DFT results

| compound | space group | case | method | result | measured |
|---|---|---|---|---|---|
| CuSnAsSe3 | P21/m | - | HSE06 | theoretical E_gap 0.8 eV | - |
| Y3PdZn3Si2 | P-62m | - | SCAN+rVV10 | theoretical E_gap 0.0 eV | - |
| YNiAs₂ | P4/nmm | - | r2SCAN | small-sphere absorption in water over the 400–700 nm range 19 μm²/μm³; small-sphere absorption in water over the 700–1350 nm range 5.8 μm²/μm³ | - |
| L-LiTa₃O₈ | - | temperature: 300 | HSE06 | c-axis lattice thermal conductivity at room temperature from the Boltzmann transport equation with HSE06 2.67 W m-1 K-1 | - |
| Na₃Cu(CO₃)(PO₄) | P2₁/m | - | r2SCAN | ΔHf -2.0 eV/atom | - |
| Ag₆CuCl₁₂ | P-1 | - | r2SCAN+U+rVV10 | formation energy relative to the convex hull 30 meV/atom; density 4.28 g cm⁻³ | - |
| pentatitanium trisilicide | I4/mcm | - | r2SCAN | compression modulus 141 GPa | Ti5Si3 (P63/mcm): bulk modulus = 140 GPa (single crystal, Hill average of elastic constants measured by resonance) |
| Zr5N2 | C2/c | - | r2SCAN | compression modulus 153 GPa | - |
| KMgCrBr₆ | P-31c | - | r2SCAN+SOC | Cr orbital moment for magnetization along the c axis 0.013 μB; Br orbital moment for magnetization along the c axis 0.002 μB; m_orb(Cr) for M ∥ [1 −1 0] 0.012 μB; m_orb(Br) for M ∥ [1 −1 0] 0.002 μB | - |
| Ca₂TiTaO₆ | C2/m | - | HSE06 | electronic dielectric constant 4.53; refractive index n 2.13; linear birefringence 0.085; normal-incidence reflectance below the band gap 0.130; clamped-ion polarisability 15.5 Å³ per formula unit | - |
| TaNiIrZn | F-43m | - | r2SCAN | per-atom electron population of the occupied Ta(5d) states 4.2; occupied Ta 5d band center relative to the Fermi level -3.51 eV; per-atom electron population of the occupied Ni(3d) states 8.8; occupied Ni 3d band center relative to the Fermi level -2.59 eV; per-atom electron population of the occupied Ir(5d) states 8.1; occupied Ir 5d band center relative to the Fermi level -3.69 eV | - |
| Ca₂Zr₇O₁₆ | R-3 | (01-12) slab, O-terminated, with O, O, Zr and Ca beneath, from the bulk band edges | r2SCAN | CBM depth below vacuum 2.9 eV | - |
| 4H-silicon carbide | - | Be dopant on a Si site (Be_Si), Wyck. 2b, frac. coords. 1/3 2/3 0.25 | DD-RSH-CAM | zero-phonon line for electron capture in charge state -1 2.00 eV; lattice reorganization energy λ (e⁻ capture, initial q = -1) 0.69 eV; mean phonon energy Eph for capture of an electron by the -1 charge state 70 meV; lower bound on the Huang–Rhys factor S for electron capture in charge state -1 9.8; classical CC-diagram barrier to nonradiative electron trapping by a defect of charge -1 0.62 eV; PL peak position for radiative electron capture by the -1 charge state 1.31 eV | - |
| SrAgBi | I41md | at 4 GPa | WC | volume 28 A^3/atom | SrAgBi (P63/mmc) at ambient pressure: volume = 29.10 Å³/atom (diffraction) |
| Sc₂Rh₃Si₅ | Ibam | - | r2SCAN | imaginary dielectric function ε2 (interband only) at 0.5 eV 72; imaginary dielectric function ε2 (interband only) at 0.75 eV 40; imaginary dielectric function ε2 (interband only) at 1 eV 24; imaginary dielectric function ε2 (interband only) at 1.25 eV 20; imaginary dielectric function ε2 (interband only) at 1.5 eV 17; imaginary dielectric function ε2 (interband only) at 2 eV 15 | - |
| InB₄N₅ | I-4 | - | r2SCAN | compression modulus 306 GPa | - |